First-principles data

With DFT (r2SCAN), we obtain for Y₃RhSi₂ [Pnma] a states at the Fermi level of 0.48 per eV per atom.
With r2SCAN+rVV10, we obtain for C₅H₃BrO₂ [Pna2₁] a volume of 11.9 Å³/atom. Experiment gives it a volume of 12.50 Å³/atom (173 K, diffraction).
With DFT (r2SCAN), we obtain for SiN₂ [Pa-3] an electron Frohlich coupling of 0.918, an electron polaron binding of 104 meV, an electron polaron mass of 0.79 m_e, a hole Frohlich coupling of 1.04, a hole polaron binding of 118 meV and a mean longitudinal polar phonon of 112 meV.
Calculations on Ti substituting for Zr (site 4 of 4) in Zr5Te6 [P-3m1] (1 in 15) with PET-OMat-S (machine-learned potential) yield a substitution energy of 0.53 eV.